{"formula": "CaSnTeO6", "sg": "P312, No. 149", "xc": "r2SCAN", "remark": "signs depend on the cell's orientation", "r22^el [pm/V]": -0.16, "r41^el [pm/V]": 0.00}
{"formula": "NbSb3(PO4)6", "sg": "R3", "xc": "r2SCAN", "remark": "signs depend on the cell's orientation", "linear electrooptic coefficient r11 (ionic term) [pm/V]": -1.00, "linear electrooptic coefficient r41 (ionic term) [pm/V]": 0.83, "linear electrooptic coefficient r51 (ionic term) [pm/V]": -0.45, "linear electrooptic coefficient r33 (ionic term) [pm/V]": -0.13, "linear electrooptic coefficient r13 (ionic term) [pm/V]": 0.56, "linear electrooptic coefficient r22 (ionic term) [pm/V]": 0.44}
{"formula": "BaSrCoNiO6", "sg": "F-43m, No. 216", "xc": "r2SCAN", "remark": "doubtful", "formation energy from the elements [eV atom⁻¹]": -1.81}
{"formula": "CsBaFe3F12", "sg": "C2/c, No. 15", "xc": "r2SCAN+U", "average volume per atom [Å3/atom]": 15.9, "observed": "volume = 15.68 Å³/atom (130 K, diffraction)"}